Simulation summary

Within r2SCAN, from the optical spectrum, In2NbS2 (R3m, rhombohedral) (wavelength: 633, thickness: 10) is found to have an intraband plasma frequency of 4.98 eV. Cs6Fe4O7Se2 (P-3m1, trigonal) was studied in r2SCAN+rVV10, where its net magnetic moment μ equals 0.00 μB per atom. KCu2S2 (I4/mmm) was studied in r2SCAN+rVV10, where its net magnetic moment μ equals 0.00 μB per atom. ScNiAs (P-62m) was studied in r2SCAN, where its shear modulus of elasticity equals 70.1 GPa and its Young's modulus equals 179 GPa. CuNi2Cl6 (C2/m) was studied in r2SCAN+rVV10, where its net magnetic moment μ equals 0.00 μB per atom. In experiments on TiAg (P4/mmm), the volume is 17.17 Å³/atom (diffraction). TiAg (P4/nmm, tetragonal) was studied in PBEsol, where its V/N equals 16.4 Å^3/atom. Within r2SCAN, Ba3Sn2O7 (I4/mmm) is found to have a mass density of 6.82 g/cm3, an energy above the convex hull of competing phases of -1 meV atom⁻¹ and a cohesive energy of 5.26 eV per atom. TiAgAl2 (P4/mmm) was studied in SevenNet-0 (machine-learned potential), where its lowest q = 0 optical phonon frequency ν_opt (minus sign if imaginary) equals 89.82 cm^-1. Within r2SCAN, BaLi5 (P6/mmm, hexagonal) is found to have a V/N of 29.9 Å^3/atom. Within r2SCAN, Ti6PdSb (P6_3/mmc, hexagonal) is found to have a mass density of 6.26 g/cm3, a cohesive energy of 4.69 eV per atom and a total density of states (TDOS) at EF of 0.688 per eV per atom. Within r2SCAN+rVV10, CsMgFeSeS2 (Cmcm) is found to have an E_form of -1.16 eV per atom. Within r2SCAN, MnNi4Pt (Amm2, orthorhombic) is found to have a maximum on-site magnetic moment of 3.64 Bohr magnetons, a saturation magnetic polarisation Js of 1.13 T, an absolute value of the spin polarization at EF of 51 % and a magnetic energy difference ΔE = E_other − EFM (lowest-energy other order) of 42 meV per magnetic atom.